1. TaMnAl (space group R-3m): DFT-r2SCAN E_above_hull 66 meV atom⁻¹, cohesive energy of the solid 5.17 eV/atom, density of states at the Fermi level 0.54 per eV per atom, band-structure Sommerfeld coefficient γ_band 3.84 mJ/(mol K²), volumetric mass density 9.80 g/cc, formation energy E_f calculated with spin–orbit coupling (SOC) -0.250 eV/atom
2. AuGe4Te5 (space group I4/mmm): r2SCAN+rVV10 E_above_hull 61 meV atom⁻¹, cohesive energy of the solid 3.27 eV/atom, density of states at the Fermi level 0.23 per eV per atom, band-structure Sommerfeld coefficient γ_band 5.3 mJ/(mol K²), volumetric mass density 7.39 g/cc, formation energy E_f calculated with spin–orbit coupling (SOC) -0.001 eV/atom
3. Mg2Pd4Pt3 (space group C2/m, #12): DFT-r2SCAN E_above_hull 36 meV atom⁻¹, cohesive energy of the solid 4.55 eV/atom, density of states at the Fermi level 0.82 per eV per atom, band-structure Sommerfeld coefficient γ_band 17.46 mJ/(mol K²), volumetric mass density 12.83 g/cc, formation energy E_f calculated with spin–orbit coupling (SOC) -0.448 eV/atom
4. Zr3P (space group P4_2/n, #86): DFT-r2SCAN E_above_hull 0.0 meV atom⁻¹, cohesive energy of the solid 6.06 eV/atom, density of states at the Fermi level 0.72 per eV per atom, band-structure Sommerfeld coefficient γ_band 6.76 mJ/(mol K²), volumetric mass density 6.41 g/cc
5. C40 TiSi2 (space group P6_222, #180): DFT-r2SCAN E_above_hull 38 meV atom⁻¹, cohesive energy of the solid 5.18 eV/atom, density of states at the Fermi level 0.39 per eV per atom, band-structure Sommerfeld coefficient γ_band 2.76 mJ/(mol K²), volumetric mass density 4.12 g/cc [lab value: TiSi2 (Fddd): density 4.043 g/cm³; TiSi2 (face-centred orthorhombic, Fddd): Sommerfeld coefficient 3.36 mJ/(mol K²) (single crystal, low-temperature heat capacity)]
6. Ba4Sr5Zn2 (space group P2/m, #10): DFT-r2SCAN E_above_hull 59 meV atom⁻¹, cohesive energy of the solid 1.85 eV/atom, density of states at the Fermi level 0.69 per eV per atom, band-structure Sommerfeld coefficient γ_band 17.9 mJ/(mol K²), volumetric mass density 3.24 g/cc
7. ScFeOs (space group Imma, #74): DFT-r2SCAN E_above_hull 0.0 meV atom⁻¹, cohesive energy of the solid 5.97 eV/atom, density of states at the Fermi level 0.46 per eV per atom, band-structure Sommerfeld coefficient γ_band 3.24 mJ/(mol K²), volumetric mass density 10.27 g/cc, formation energy E_f calculated with spin–orbit coupling (SOC) -0.375 eV/atom
8. Ta2Cr3Al (space group R-3m, #166): DFT-r2SCAN E_above_hull 75 meV atom⁻¹, cohesive energy of the solid 5.07 eV/atom, density of states at the Fermi level 0.56 per eV per atom, band-structure Sommerfeld coefficient γ_band 7.92 mJ/(mol K²), volumetric mass density 10.78 g/cc, formation energy E_f calculated with spin–orbit coupling (SOC) -0.079 eV/atom
9. ordered TiTa0.5Nb2.5 (space group I4/mmm, #139): DFT-r2SCAN E_above_hull 45 meV atom⁻¹, cohesive energy of the solid 6.14 eV/atom, density of states at the Fermi level 1.33 per eV per atom, band-structure Sommerfeld coefficient γ_band 12.52 mJ/(mol K²), volumetric mass density 8.64 g/cc, formation energy E_f calculated with spin–orbit coupling (SOC) 0.041 eV/atom
10. Ba2Ag4Zn3Sn (space group P-4m2, #115): DFT-r2SCAN E_above_hull 84 meV atom⁻¹, cohesive energy of the solid 2.56 eV/atom, density of states at the Fermi level 0.44 per eV per atom, band-structure Sommerfeld coefficient γ_band 10.5 mJ/(mol K²), volumetric mass density 7.03 g/cc, formation energy E_f calculated with spin–orbit coupling (SOC) -0.242 eV/atom
11. Hg2Cr2TaSe6 (space group C2/m, #12): r2SCAN+rVV10 E_above_hull 100 meV atom⁻¹, cohesive energy of the solid 3.65 eV/atom, density of states at the Fermi level 0.35 per eV per atom, band-structure Sommerfeld coefficient γ_band 9.0 mJ/(mol K²), volumetric mass density 7.19 g/cc, formation energy E_f calculated with spin–orbit coupling (SOC) -0.588 eV/atom
12. WMo4Si3 (space group I4/mcm, #140): DFT-r2SCAN E_above_hull 4 meV atom⁻¹, cohesive energy of the solid 5.92 eV/atom, density of states at the Fermi level 0.51 per eV per atom, band-structure Sommerfeld coefficient γ_band 9.60 mJ/(mol K²), volumetric mass density 9.48 g/cc, formation energy E_f calculated with spin–orbit coupling (SOC) -0.350 eV/atom
13. Hf2NiAu3 (space group P4mm): DFT-r2SCAN E_above_hull 0.0 meV atom⁻¹, cohesive energy of the solid 5.19 eV/atom, density of states at the Fermi level 0.22 per eV per atom, band-structure Sommerfeld coefficient γ_band 3.18 mJ/(mol K²), volumetric mass density 16.13 g/cc, formation energy E_f calculated with spin–orbit coupling (SOC) -0.619 eV/atom
14. ordered EuCd0.5Zn0.5 (space group P4/mmm, #123): DFT-r2SCAN E_above_hull 2 meV atom⁻¹, cohesive energy of the solid 2.07 eV/atom, density of states at the Fermi level 0.69 per eV per atom, band-structure Sommerfeld coefficient γ_band 3.24 mJ/(mol K²), volumetric mass density 7.22 g/cc
15. LaPdSb (space group P6_3mc, #186): r2SCAN+rVV10 E_above_hull 0.0 meV atom⁻¹, cohesive energy of the solid 5.09 eV/atom, density of states at the Fermi level 0.13 per eV per atom, band-structure Sommerfeld coefficient γ_band 0.90 mJ/(mol K²), volumetric mass density 8.09 g/cc, formation energy E_f calculated with spin–orbit coupling (SOC) -1.263 eV/atom
16. Ca2PdInO6 (space group P2_1/c, #14): DFT-r2SCAN E_above_hull 85 meV atom⁻¹, cohesive energy of the solid 4.65 eV/atom, density of states at the Fermi level 0.47 per eV per atom, band-structure Sommerfeld coefficient γ_band 11.0 mJ/(mol K²), volumetric mass density 5.42 g/cc
17. Cu2NiSn (space group P4/mmm, #123): DFT-r2SCAN E_above_hull 107 meV atom⁻¹, cohesive energy of the solid 3.93 eV/atom, density of states at the Fermi level 0.40 per eV per atom, band-structure Sommerfeld coefficient γ_band 3.80 mJ/(mol K²), volumetric mass density 9.41 g/cc, formation energy E_f calculated with spin–orbit coupling (SOC) 0.000 eV/atom [lab value: Cu2NiSn (alloy, Fm-3m): formation enthalpy -56.39 kJ/mol (298 K, tin solution drop calorimetry)]
18. La8PdAg2 (space group C2/m): DFT-r2SCAN E_above_hull 25 meV atom⁻¹, cohesive energy of the solid 3.99 eV/atom, density of states at the Fermi level 0.84 per eV per atom, band-structure Sommerfeld coefficient γ_band 21.9 mJ/(mol K²), volumetric mass density 6.92 g/cc
19. LaIrAl5 (space group P4/mmm): DFT-r2SCAN E_above_hull 73 meV atom⁻¹, cohesive energy of the solid 4.77 eV/atom, density of states at the Fermi level 0.24 per eV per atom, band-structure Sommerfeld coefficient γ_band 3.92 mJ/(mol K²), volumetric mass density 5.71 g/cc, formation energy E_f calculated with spin–orbit coupling (SOC) -0.617 eV/atom
20. CaSc4Te6 (space group Cmcm): r2SCAN+rVV10 E_above_hull 63 meV atom⁻¹, cohesive energy of the solid 4.57 eV/atom, density of states at the Fermi level 0.46 per eV per atom, band-structure Sommerfeld coefficient γ_band 11.9 mJ/(mol K²), volumetric mass density 5.35 g/cc, formation energy E_f calculated with spin–orbit coupling (SOC) -1.463 eV/atom
21. ZrPd7 (space group I4/mmm, #139): DFT-r2SCAN E_above_hull 12 meV atom⁻¹, cohesive energy of the solid 4.77 eV/atom, density of states at the Fermi level 0.70 per eV per atom, band-structure Sommerfeld coefficient γ_band 13.12 mJ/(mol K²), volumetric mass density 11.2 g/cc
22. V2CrFe (space group P4/mmm): DFT-r2SCAN E_above_hull 0.0 meV atom⁻¹, cohesive energy of the solid 4.46 eV/atom, density of states at the Fermi level 0.46 per eV per atom, band-structure Sommerfeld coefficient γ_band 4.32 mJ/(mol K²), volumetric mass density 6.86 g/cc
23. La2RhIr3As4 (space group P-4m2): DFT-r2SCAN E_above_hull 2 meV atom⁻¹, cohesive energy of the solid 5.57 eV/atom, density of states at the Fermi level 0.53 per eV per atom, band-structure Sommerfeld coefficient γ_band 12.4 mJ/(mol K²), volumetric mass density 11.14 g/cc, formation energy E_f calculated with spin–orbit coupling (SOC) -0.941 eV/atom
24. RbAuPuTe3 (space group Cmcm, #63): r2SCAN+rVV10 E_above_hull 1 meV atom⁻¹, cohesive energy of the solid 3.64 eV/atom, density of states at the Fermi level 0.27 per eV per atom, band-structure Sommerfeld coefficient γ_band 3.84 mJ/(mol K²), volumetric mass density 7.60 g/cc, formation energy E_f calculated with spin–orbit coupling (SOC) -0.993 eV/atom